compound & symmetry & system & theory & remark & result & experiment \\
\hline
LaYSiI2 & C2/m & - & r2SCAN+rVV10 & - & calculated density 5.19 g/cc; energy relative to the most stable decomposition products 101 meV/atom; atomization energy per atom 4.55 eV per atom; electronic DOS g(E_F) 0.53 per eV per atom & - \\
Th3Fe3Sb4 & I-43d & - & r2SCAN & - & formation energy -0.53 eV per atom & - \\
zincblende CdTe & F-43m & +2.4% isotropic strain within the (001) plane & PBE & - & conduction-band effective mass 0.05 m_e & unstrained CdTe (F-43m): electron mass = 0.096 m_e \\
WTe2 & - & free-standing 2D crystal, bilayer, 180° twist, Te on top of W & WC & - & computed energy band gap 1.04 eV & - \\
Y3AsTe2Cl2 & Immm & - & r2SCAN+rVV10 & - & V/N 30.6 Å³/atom & - \\
Mg3V2O5 & P21/m & - & r2SCAN & - & V/N 9.5 Å³/atom & - \\
B2AsSb & P-4m2 & +2.4% isotropic strain within the (001) plane & PET-MAD-S 1.6 (machine-learned potential) & without LO-TO splitting & highest-frequency Γ mode without LO–TO splitting 672 cm^-1 & - \\
CaSi2 & I4/mmm & - & r2SCAN & - & V/N 24.0 Å³/atom & CaSi2 (P-3m1): volume = 22.25 Å³/atom (diffraction) \\
Fe2NiPtB4 & Pm & under biaxial strain of -3% in the (001) plane, other dimensions fixed & PBEsol & - & mean nearest-neighbour distance 1.927 Å; shortest bond length from B to its first coordination sphere 1.787 Å; d_max from B to its first coordination shell 2.262 Å & - \\
GeRuTe & P2_1/c & - & HSE06 & - & computed energy band gap 0.77 eV & - \\
L12 ScAl3 & - & -4.5% isotropic strain within the (110) plane & r2SCAN & - & V/N 15.9 Å³/atom & - \\
GdCo4B4 & P42/nmc & - & a learned potential, Reuss's bound at 300 K, on a structure that the potential relaxed and DFT didn't & - & bulk modulus in the Reuss approximation at room temperature computed with a machine-learned force field 217.2 GPa & - \\
KYSb4O12 & P-31m & temperature: 300 & Boltzmann equation in r2SCAN & - & average lattice thermal conductivity at room temperature from the Boltzmann transport equation with r2SCAN 6.17 W/m-K; smallest principal value of the lattice thermal conductivity tensor at room temperature calculated with the r²SCAN functional 1.01 W/m-K; κ_ph anisotropy (most conductive over least conductive direction) at room temperature in r2SCAN 8.7; r2SCAN average phonon linewidth-to-frequency ratio at room temperature 1.1 %; wave-like tunneling fraction of the lattice thermal conductivity at room temperature from the Boltzmann transport equation with r2SCAN 4 % & - \\
Zn3CdSe4 & P-43m & - & PBEsol & - & V/N 23.8 Å³/atom & - \\
CaSn2F6 & Cmc2_1 & - & r2SCAN+rVV10 & - & calculated density 4.64 g/cc; energy relative to the most stable decomposition products 28 meV/atom; atomization energy per atom 4.64 eV per atom & - \\
CaSnN2 & R-3m & - & AM05 & - & V/N 19.0 Å³/atom & - \\
B2 YZn & - & - & r2SCAN & - & calculated density 5.65 g/cc; atomization energy per atom 3.18 eV per atom; electronic DOS g(E_F) 0.95 per eV per atom & - \\
RbNaLi2O2 & Pmn2_1 & - & PBEsol & - & ε_s 8.4 & - \\
L12 YPd3 & Pm-3m & - & anisotropic Eliashberg theory in PBEsol & - & T_c (aniso. Eliashberg) 0.0 K & - \\
Li5CuO4 & C2/m & - & DD-r2SCANH with spin-orbit coupling & - & computed energy band gap 3.57 eV & - \\
zincblende InP & F-43m & under uniaxial strain of +3% in the [001] direction, other dimensions fixed & PBEsol & - & hole effective mass (harmonic mean over directions) 0.078 m_e; energy relative to the unstrained structure 6.222 meV/atom; uniaxial stress (+ tensile, − compressive) 2.737 GPa & unstrained InP (F-43m): hole mass = 0.6 m_e (298 K, density-of-states) \\
TiSiO4 & Cmmm & +3% isotropic strain within the (001) plane & PET-MAD-S 1.6 (machine-learned potential) & without LO-TO splitting & highest-frequency Γ mode without LO–TO splitting 817 cm^-1 & - \\
DyB3O6 & P1 & - & r2SCAN+rVV10 & - & calculated density 4.43 g/cc & - \\
Th2MnAl4 & Cmcm & - & r2SCAN & - & computed energy band gap 0.00 eV & - \\
LiYS2 & R-3m & - & WC & - & computed energy band gap 1.72 eV & - \\
SnSi7 & P-43m & - & HSEsol & - & computed energy band gap 0.67 eV & - \\
CsYF4 & Cmcm & - & r2SCAN & - & magnetic moment 0.00 Bohr magnetons per atom & - \\
Mo4SSe5Te2 & P3m1 & P3m1 order with 12% unlike pairs & LDA & doubtful: the gap is so narrow that the bands may be inverted & hole effective mass (harmonic mean over directions) 0.975 m_e & - \\
orthorhombic SiS2 & - & - & GW (G0W0@LDA) & - & computed direct band gap 4.683 eV & - \\
CsZn4SnAs2 & P4/mmm & - & r2SCAN & - & V/N 24.1 Å³/atom & - \\
Li & Fm-3m & - & PBEsol & - & DOS within ~0.2 eV of E_F 0.497 states/eV per atom; ⟨v_F⟩ 7.949 10⁵ m/s; unscreened plasma energy averaged over polarisation directions 6.644 eV; ρ × λ (directional average) 9.369 10⁻¹⁶ Ω m² & Li (Im-3m): plasma energy = 6.4 eV (by fitting optical data) \\
Sn4Sb3As & Pm-3m & - & PBE & doubtful & DOS within ~0.4 eV of E_F 0.479 states/eV per atom & - \\